Computed values

- V₂O₅ (vanadium pentoxide) (space group I4/mmm): DFT-PBE density of states within about 0.2 eV of the Fermi level 0.312 states/eV per atom
- full-Heusler ScPd₂Sn: DFT (LDA) density of states within about 0.2 eV of the Fermi level 0.478 states/eV per atom, mean Fermi velocity 4.890 10⁵ m/s, shear modulus (Hill average) 35.84 GPa, Young's modulus (Hill average) 99.80 GPa, elastic constant C11 171.1 GPa, elastic constant C12 146.4 GPa
- hcp yttrium: DFT-PBEsol density of states within about 0.2 eV of the Fermi level 1.940 states/eV per atom, mean Fermi velocity 2.805 10⁵ m/s, Drude plasma energy (mean over directions) 4.159 eV, Drude plasma energy (in the basal plane) 3.490 eV, Drude plasma energy (along c) 5.247 eV, resistivity times mean free path, ρλ (mean over directions) 9.884 10⁻¹⁶ Ω m²
- WNb (space group Pm3̄m): DFT (r2SCAN) density of states within about 0.2 eV of the Fermi level 0.608 states/eV per atom, Drude plasma energy (mean over directions) 8.253 eV, resistivity times mean free path, ρλ (mean over directions) 6.801 10⁻¹⁶ Ω m²
- ZrTa₂C₃ (space group I4/mmm): DFT-PBE density of states within about 0.2 eV of the Fermi level 0.298 states/eV per atom
- L11 NiCu, at 1.5 GPa: DFT-PBE density of states within about 0.2 eV of the Fermi level 0.912 states/eV per atom, mean Fermi velocity 3.321 10⁵ m/s
- Hf₂Si (dihafnium silicide) (space group I4/mcm): DFT-PBEsol density of states within about 0.2 eV of the Fermi level 0.400 states/eV per atom
- TiRhAl₂ (space group P6̄m2), constrained to the TiAgAl₂ lattice: WC density of states within about 0.2 eV of the Fermi level 0.870 states/eV per atom, mean Fermi velocity 3.010 10⁵ m/s
- CaF2-type cobalt disilicide: DFT (r2SCAN) density of states within about 0.2 eV of the Fermi level 0.320 states/eV per atom, mean Fermi velocity 7.998 10⁵ m/s
- PtRh (space group I4₁/amd): DFT (r2SCAN) density of states within about 0.2 eV of the Fermi level 1.633 states/eV per atom, mean Fermi velocity 3.851 10⁵ m/s, Drude plasma energy (mean over directions) 8.010 eV, Drude plasma energy (in the basal plane) 8.425 eV, Drude plasma energy (along c) 7.110 eV, resistivity times mean free path, ρλ (mean over directions) 4.006 10⁻¹⁶ Ω m²
- PtCoNiAl3 (space group P4mm): DFT (r2SCAN) density of states within about 0.2 eV of the Fermi level 0.437 states/eV per atom, shear modulus (Hill average) 82.25 GPa, Young's modulus (Hill average) 216.2 GPa, elastic constant C11 278.2 GPa, elastic constant C12 131.3 GPa, elastic constant C13 171.9 GPa
- EuGe2-type calcium disilicide: DFT (r2SCAN) density of states within about 0.2 eV of the Fermi level 0.157 states/eV per atom, mean Fermi velocity 6.553 10⁵ m/s, Drude plasma energy (mean over directions) 2.957 eV, Drude plasma energy (in the basal plane) 3.199 eV, Drude plasma energy (along c) 2.400 eV, resistivity times mean free path, ρλ (mean over directions) 39.38 10⁻¹⁶ Ω m²
- auricupride (AuCu₃): DFT (LDA) density of states within about 0.2 eV of the Fermi level 0.271 states/eV per atom
- WNbC (space group R3m), constrained to the WMoC lattice: DFT-PBE density of states within about 0.2 eV of the Fermi level 0.587 states/eV per atom, mean Fermi velocity 5.316 10⁵ m/s
- Y₂C (diyttrium carbide) (space group R3̄m), uniaxially strained by -3% along [0001]: DFT-PBE density of states within about 0.2 eV of the Fermi level 0.953 states/eV per atom, mean Fermi velocity 2.056 10⁵ m/s, energy relative to the unstrained cell 6.719 meV/atom, uniaxial stress, positive in tension -3.174 GPa
- CrB-type nickel monoboride, under biaxial strain of +1% in the (001) plane: DFT (r2SCAN) density of states within about 0.2 eV of the Fermi level 0.275 states/eV per atom, mean Fermi velocity 4.751 10⁵ m/s, Drude plasma energy (mean over directions) 5.037 eV, resistivity times mean free path, ρλ (mean over directions) 10.94 10⁻¹⁶ Ω m², energy relative to the unstrained cell 2.260 meV/atom, mean in-plane stress, positive in tension 4.536 GPa
- MoRuN (space group P4/nmm), constrained to the TaRuN lattice: TPSS density of states within about 0.2 eV of the Fermi level 0.862 states/eV per atom
- body-centered tetragonal indium: DFT-PBE density of states within about 0.2 eV of the Fermi level 0.448 states/eV per atom, mean Fermi velocity 15.13 10⁵ m/s, Drude plasma energy (mean over directions) 10.75 eV, Drude plasma energy (in the basal plane) 10.95 eV, Drude plasma energy (along c) 10.34 eV, resistivity times mean free path, ρλ (mean over directions) 6.920 10⁻¹⁶ Ω m²; vs experiment: plasma energy = 10.9 eV (unrestricted Drude plus two-Lorentz fit)
- NbSi2 (space group P6422), on the lattice of CrSi2: DFT-PBEsol density of states within about 0.2 eV of the Fermi level 0.368 states/eV per atom
- rocksalt yttrium monoselenide: DFT-PBEsol density of states within about 0.2 eV of the Fermi level 0.490 states/eV per atom, mean Fermi velocity 8.539 10⁵ m/s, Drude plasma energy (mean over directions) 6.534 eV, resistivity times mean free path, ρλ (mean over directions) 10.39 10⁻¹⁶ Ω m²
- rocksalt lanthanum antimonide, under biaxial strain of -3% in the (001) plane: DFT (r2SCAN) (remark: doubtful) density of states within about 0.2 eV of the Fermi level 0.093 states/eV per atom
- Ge₂SiC (space group P4̄m2), under biaxial strain of +1.5% in the (001) plane: DFT (LDA) density of states within about 0.2 eV of the Fermi level 0.059 states/eV per atom
- NbMo₂ (space group P3̄m1): DFT-PBEsol density of states within about 0.2 eV of the Fermi level 0.536 states/eV per atom, mean Fermi velocity 7.583 10⁵ m/s, shear modulus (Hill average) 103.9 GPa, Young's modulus (Hill average) 273.4 GPa, elastic constant C11 384.1 GPa, elastic constant C12 172.1 GPa
- NiO (nickel oxide) (space group Fm3̄m), under biaxial strain of +1.2% in the (001) plane: DFT-PBE (remark: not the ground state; doubtful) density of states within about 0.2 eV of the Fermi level 0.692 states/eV per atom, mean Fermi velocity 3.196 10⁵ m/s, spin polarisation near the Fermi level -6.41 %, largest spin moment on one atom 1.287 μB, energy relative to the unstrained cell 3.645 meV/atom, mean in-plane stress, positive in tension -0.915 GPa; vs experiment: unstrained NiO (Fm-3m): ordered moment = 1.9 μB (for Ni)
- fcc aluminum, uniaxially strained by +2% along [001]: DFT (r2SCAN) density of states within about 0.2 eV of the Fermi level 0.360 states/eV per atom, mean Fermi velocity 15.12 10⁵ m/s, Drude plasma energy (mean over directions) 12.37 eV, Drude plasma energy (in the basal plane) 12.26 eV, Drude plasma energy (along c) 12.59 eV, resistivity times mean free path, ρλ (mean over directions) 5.374 10⁻¹⁶ Ω m²; vs experiment: unstrained Al (Fm-3m): plasma energy = 14.8 eV, plasma energy = 12.5 eV (298 K, intraband Drude strength, optical), plasma energy = 14.76 eV (Drude parameter), product of resistivity and mean free path = 7.6 10⁻¹⁶ Ω m² (single crystal, by Fuchs' model, residual resistivity against thickness)
- MgAgSn (space group F4̄3m): DFT (LDA) density of states within about 0.2 eV of the Fermi level 0.341 states/eV per atom, mean Fermi velocity 10.17 10⁵ m/s, shear modulus (Hill average) 26.75 GPa, Young's modulus (Hill average) 71.37 GPa, elastic constant C11 98.75 GPa, elastic constant C12 58.05 GPa
- α-TiAu: DFT-PBEsol density of states within about 0.2 eV of the Fermi level 0.511 states/eV per atom, mean Fermi velocity 4.024 10⁵ m/s, Drude plasma energy (mean over directions) 4.006 eV, Drude plasma energy (in the basal plane) 4.412 eV, Drude plasma energy (along c) 3.035 eV, resistivity times mean free path, ρλ (mean over directions) 13.86 10⁻¹⁶ Ω m²
- Rb₂WCl₆ (space group Fm3̄m): DFT (r2SCAN) density of states within about 0.2 eV of the Fermi level 1.246 states/eV per atom
- Ag₂InAu (space group P4/mmm): r2SCAN+rVV10+SOC density of states within about 0.2 eV of the Fermi level 0.270 states/eV per atom, mean Fermi velocity 12.42 10⁵ m/s
- ordered Hf₀.₅Ti₀.₅N (space group R3̄m): vdW-DF-cx density of states within about 0.2 eV of the Fermi level 0.393 states/eV per atom, mean Fermi velocity 6.472 10⁵ m/s
- CaSn (space group Cmcm), on the lattice of BaSn: optB88-vdW density of states within about 0.2 eV of the Fermi level 0.514 states/eV per atom, mean Fermi velocity 4.039 10⁵ m/s
- Heusler ZrCu₂In: DFT-PBEsol density of states within about 0.2 eV of the Fermi level 0.333 states/eV per atom, mean Fermi velocity 6.869 10⁵ m/s, shear modulus (Hill average) 55.76 GPa, Young's modulus (Hill average) 146.8 GPa, elastic constant C11 177.5 GPa, elastic constant C12 110.9 GPa